The measured first electron affinity of Y is 30 kJ/mol.

The element Zr has a first electron affinity of 42 kJ/mol.